DFT results

formula; symmetry; case; theory; remark; result; experiment
Sr2CoScPO3; No. 129; -; DFT (r2SCAN); -; "magnitude of C_Q(Sc) 36.1 MHz; highest nuclear quadrupole resonance frequency of scandium 7.74 MHz"; -
Ti2TaIn; No. 123; -; DFT (r2SCAN); -; "R(450 nm) 48 %; R(550 nm) 52 %; R(633 nm) 52 %; R(650 nm) 52 %"; -
CaFe2SiC; No. 63; -; r2SCAN + SOC; -; Fe orbital magnetic moment (spin quantization axis along b) 0.055 Bohr magnetons; -
Nb6I13F(010) surface; No. 20; -; r2SCAN+rVV10; -; VBM depth below vacuum 5.27 eV; -
C10H10Cl2N2O4; No. 14; -; r2SCAN+rVV10; -; "magnitude of C_Q(Cl) 68.8 MHz; highest nuclear quadrupole resonance frequency of chlorine 34.4 MHz"; -
Co3Ni3Cu; P63/m; -; EAM (force field); -; "elastic stiffness coefficient c44 57.29 GPa; ν_H 0.317; longitudinal sound speed in the polycrystalline material 5.424 km s⁻¹; polycrystalline shear wave velocity 2.806 km s⁻¹; θ_D from the mean sound velocity 418.6 K"; -
BaPdIn6; No. 123; -; DFT (r2SCAN); -; incompressibility 53 GPa; -
TiNi6Cu; No. 123; -; DFT (r2SCAN); -; "Fermi-level DOS projected onto Ti 3d orbitals (per eV per Ti atom) 0.39; Fermi-level DOS projected onto Ni 3d orbitals (per eV per Ni atom) 0.82; Fermi-level DOS projected onto Cu 3d orbitals (per eV per Cu atom) 0.32"; -
V3CoNi2Si3; No. 156; -; DFT (r2SCAN); -; atomic volume 13.4 A^3/atom; -
FeGe2; I4/mcm; at 6 GPa; PBEsol+SOC; -; "DOS within ~0.2 eV of E_F 0.486 states/eV per atom; maximum spin magnetic moment on a single atom 1.181 Bohr magnetons; largest magnitude of the atomic orbital moment μ_L 0.021 Bohr magnetons"; FeGe2 (I4/mcm) at ambient pressure: ordered moment 1.2 μB (for Fe)
Sr3Pt; Pnma; no spin; DFT (r2SCAN); -; atomic volume 38.0 A^3/atom; -
HfZrBi; No. 129; -; DFT (r2SCAN); -; "bismuth 6p occupation number per atom 3.6; occupied Bi 6p band center relative to the Fermi level -3.88 eV"; -
CaGeO3; No. 148; -; DFT (r2SCAN); -; "11 component of the elastic stiffness tensor in Voigt notation 301 GPa; 12 component of the elastic stiffness tensor in Voigt notation 144 GPa; 13 component of the elastic stiffness tensor in Voigt notation 84.2 GPa; 33 component of the elastic stiffness tensor in Voigt notation 232 GPa; 44 component of the elastic stiffness tensor in Voigt notation 67.9 GPa; 14 component of the elastic stiffness tensor in Voigt notation 7.6 GPa"; -
SrZn2Sb2; P-3m1; interstitial Sb, in the growth that favours it most; r2SCAN+rVV10 with HSE06 band edges; further charges may be stable; defect formation energy at mid-gap 3.01 eV; -
MoGaOCl4; No. 5; -; hybrid DFT (HSE06); -; maximum spin magnetic moment on a single atom 0.509 Bohr magnetons; -
BNH2F2; No. 36; -; r2SCAN+rVV10 shifted to the HSE06 gap; -; "long-wavelength refractive index 1.49; electronic contribution to the dielectric constant 2.21; refractive index n (λ = 589 nm) 1.49; long-wavelength birefringence 0.017; optical birefringence at 589 nm 0.017; Abbe number 130"; -